According to HSE06 hybrid DFT, Rb<sub>3</sub>Pm<sub>3</sub>PaS<sub>8</sub> (rubidium promethium protactinium sulfide) (R-3m, No. 166) (remark: 4f levels left out) has a theoretical E<sub>gap</sub> of 1.7 eV.
At the HSE06 hybrid DFT level, Cd<sub>2</sub>P<sub>2</sub>O<sub>7</sub> (P-1, No. 2) shows a theoretical E<sub>gap</sub> of 4.8 eV.
According to r²SCAN+rVV10, HfTa<sub>2</sub>Te<sub>2</sub> (hafnium tantalum telluride) (I4mm, No. 107) has a theoretical E<sub>gap</sub> of 0.0 eV.
According to HSE06 hybrid DFT, Na<sub>2</sub>CdSnS<sub>4</sub> (sodium cadmium tin sulfide) (C2, No. 5) has a theoretical E<sub>gap</sub> of 3.1 eV.
According to r2SCAN meta-GGA, Y2HfAs3 (P-3m1) has a theoretical E<sub>gap</sub> of 0.0 eV.
At the HSE06 hybrid DFT level, K<sub>2</sub>(N<sub>3</sub>)Cl (P4/mbm, No. 127) shows a theoretical E<sub>gap</sub> of 5.1 eV.
According to HSE06 hybrid DFT, sillenite Bi<sub>12</sub>TiO<sub>20</sub> has a theoretical E<sub>gap</sub> of 3.6 eV. In experiments on it, the optical gap is 2.9 eV (sillenite, approximate absorption edge).
At the HSE12s level, YIn2AlN4 (Cmmm) shows a theoretical E<sub>gap</sub> of 1.6 eV.
At the HSE06 hybrid DFT level, a random alloy of (Ga<sub>0.25</sub>Al<sub>0.75</sub>)<sub>2</sub>O<sub>3</sub> (C2/m, No. 12) shows a theoretical E<sub>gap</sub> of 5.7 eV. Experiment gives Ga0.5Al1.5O3 (alloy, R-3c) a band gap of 7.88 eV (film, XPS energy-loss onset).
At the HISS level, TiV2RuN2 (Imm2) shows a theoretical E<sub>gap</sub> of 0.0 eV.
At the HSE06 hybrid DFT level, Sn6Se5Te (C2/m) shows a theoretical E<sub>gap</sub> of 0.0 eV.
According to DFT-LDA, TaZrCN (R-3m, No. 166) has a theoretical E<sub>gap</sub> of 0.0 eV.
At the DD-RSH-CAM level, Ca<sub>3</sub>N<sub>2</sub> (calcium nitride) (C2/m, No. 12) shows a theoretical E<sub>gap</sub> of 1.4 eV. Experimentally, Ca3N2 (α, anti-bixbyite, Ia-3) has a band gap of 1.55 eV.
At the an optimally tuned hybrid with spin-orbit coupling level, TiGeO<sub>4</sub> (P-42<sub>1</sub>m, No. 113) shows a theoretical E<sub>gap</sub> of 3.6 eV.
According to HSE06 hybrid DFT, RbHgTlTe (F-43m) has a theoretical E<sub>gap</sub> of 1.7 eV.
At the DFT-LDA level, ZrPtSe3Te (Cm) (at 0.5 GPa) shows a theoretical E<sub>gap</sub> of 0.0 eV.
At the r²SCAN+rVV10 level, MnAlTe<sub>4</sub> (manganese aluminum telluride) (P2/m, No. 10) shows a theoretical E<sub>gap</sub> of 0.0 eV.
According to HSE06 hybrid DFT, Cu<sub>2</sub>O<sub>3</sub> (copper oxide) (R-3c, No. 167) has a theoretical E<sub>gap</sub> of 2.1 eV.
At the r2SCAN meta-GGA level, Ba<sub>2</sub>P<sub>2</sub>S<sub>6</sub> (P2<sub>1</sub>/c, No. 14) shows a theoretical E<sub>gap</sub> of 3.5 eV. In the lab, it shows a band gap of 4.3 eV (powder, 295 K, UV-vis diffuse reflectance).
According to r2SCAN meta-GGA, Fe3Si (Fm-3m) (-1.2% uniaxial strain along [110]) has a theoretical E<sub>gap</sub> of 0.0 eV. Experimentally, unstrained Fe3Si (Fm-3m) has a band gap of 0 eV (metallic, no gap).
According to rVV10, W<sub>3</sub>VS<sub>6</sub>Se<sub>2</sub> (P3m1, No. 156) (1 GPa) has a theoretical E<sub>gap</sub> of 0.0 eV.
According to HSE06 hybrid DFT, K2PdI2Br2 (Pmm2) has a theoretical E<sub>gap</sub> of 1.7 eV.
At the WC level, K<sub>2</sub>S (potassium sulfide) (Fm-3m, No. 225) (uniaxial ε_[111] = +3%, ε<sub>⊥</sub> = 0) shows a theoretical E<sub>gap</sub> of 2.3 eV.
At the DFT-LDA level, TiO<sub>2</sub>(B) (+6.75% [001]/[010] shear strain) shows a theoretical E<sub>gap</sub> of 2.7 eV. In experiments on TiO2 (TiO2 (B), C2/m), the band gap is 3.0 eV (n-type).